Simulation summary

| Compound | Symmetry | System | Theory | Remark | Result | experimental value |
|---|---|---|---|---|---|---|
| rock-salt NaH(100) grown on cubic CdTe(110) | - | - | r2SCAN+rVV10 | - | separation work 0.333 J m-2; minimum interfacial distance 1.88 Å; interface dipole -1.79 eV | - |
| Ca3GeN | Pm-3m | (210) surface, ending in CaGe over Ca2N | DFT-r2SCAN | - | electron work function 3.1 eV | - |
| TaVNbRu | P4mm | - | DFT-PBEsol | - | bulk elastic modulus 229 GPa | - |
| VTe$_{3}$ | P2$_{1}$/m | - | r2SCAN+rVV10 | - | C46 2.9 GPa | - |
| SnPt$_{2}$S$_{6}$ | C2/m | antisite S on the Sn sublattice (SSn) | r2SCAN+rVV10 with HSE06 band edges | further charges may be stable | ZPL energy for electron capture by the +1 charge state 1.51 eV; lattice reorganization energy λ (e⁻ capture, initial q = +1) 0.15 eV; average phonon energy for electron capture in charge state +1 32 meV; lower bound on the Huang–Rhys factor S for electron capture in charge state +1 4.6; classical activation energy for non-radiative electron capture by a centre of charge +1 3.07 eV; luminescence band maximum for radiative capture of an electron by the defect with charge +1 1.36 eV | - |
| ZrNbRu2 | P4/mmm | neutral Ru-on-Zr antisite, 32-atom cell, from the pure elements | DFT-r2SCAN | - | E$_{f}$ 0.8 eV | - |
| OsCa$_{2}$NaO$_{6}$ | P2$_{1}$ | (110)-oriented surface | DFT-r2SCAN | - | surface formation energy 0.9 J m-2 | - |
| fcc Cu(111) grown on body-centered tetragonal In(101) | - | - | r2SCAN+rVV10 | - | separation work 2.06 J m-2; minimum interfacial distance 2.57 Å; work function difference (Cu minus In) 0.96 eV | - |
| Sr$_{2}$KO$_{6}$I | R$\bar{3}$ | (11$\bar{2}$0) biaxial strain, ε = -0.75% | DFT-HSE06 | - | calculated direct band gap 5.107 eV | - |
| beta-gallium oxide | C2/m | -2.4% uniaxial strain parallel to [100] | GLLB-SC | - | calculated band gap E$_{g}$ 4.6 eV | unstrained Ga2O3 (beta (monoclinic), C2/m): band gap 4.7 eV (XPS O 1s energy loss) |
| LiSeSbS | Pm | fixed LiSeAsS cell | PET-OMAD-S (machine-learned potential) | - | minimum optical phonon frequency ω$_{min}$ at the Γ point (imaginary modes negative) 90.35 1/cm | - |
| In4AsSb3 | Pmm2 | - | vdW-DF2 | without LO-TO splitting | ω$_{max}$(Γ) 170 1/cm | - |
| Sn$_{3}$Ge$_{3}$STe$_{5}$ | Cm | - | AM05 | - | calculated band gap E$_{g}$ 0.2 eV | - |
| Y$_{5}$Lu$_{11}$O$_{24}$ | P1 | - | DFT-r2SCAN | - | C11 264 GPa; C12 106 GPa; C13 105 GPa; C22 258 GPa; C23 111 GPa; C33 259 GPa | - |
| AlZnGeN$_{3}$ | Cc | - | DFT-r2SCAN | - | enthalpy of formation -0.8 eV/atom | - |
| CsZn4(BO3)3 | P2/c | - | DFT-r2SCAN | - | shortest B–O bond length 1.34 Å; shortest Zn–O bond length 1.91 Å; shortest Cs–O bond length 3.12 Å | - |